Calculated properties

HgMo3Te2Se4 (P-6m2, #187); r2SCAN+rVV10; volume 23.0 Å³ per atom
silver copper fluoride AgCu2F6 (P2_1/c, #14); HSE06; electronic permittivity 2.85; refractive index 1.69; birefringence 0.207; reflectance below the gap 0.066; electronic polarisability 10.3 Å³ per formula unit
AlB2-type TaB2 (P6/mmm); revPBE; lattice constant a 3.111 Å; lattice constant c 3.335 Å [experiment: a = 3.098 Å (hexagonal)]
ScCl (R-3m); r2SCAN+rVV10; quadrupole coupling size (Cl) 1.43 MHz; highest NQR line (Cl) 0.713 MHz
copper gallium selenide CuGa5Se8 (P-42m, #111); HSE06; calculated least direct gap 1.57 eV; calculated band gap with spin-orbit coupling 1.47 eV
monoclinic RbTaO3 (C2/m); r2SCAN; static permittivity 16.0 [experiment: RbTaO3 (Pm-3m): static permittivity 1500 (300 K, LCR meter)]
rubidium calcium bismuth arsenide Rb2Ca2BiAs (P4mm, #99); r2SCAN+rVV10; volume 38.1 Å³ per atom
Rh-Co compound Rh5Co (P4/mmm, #123); SevenNet-0 (machine-learned potential); energy of formation 0.05 eV per atom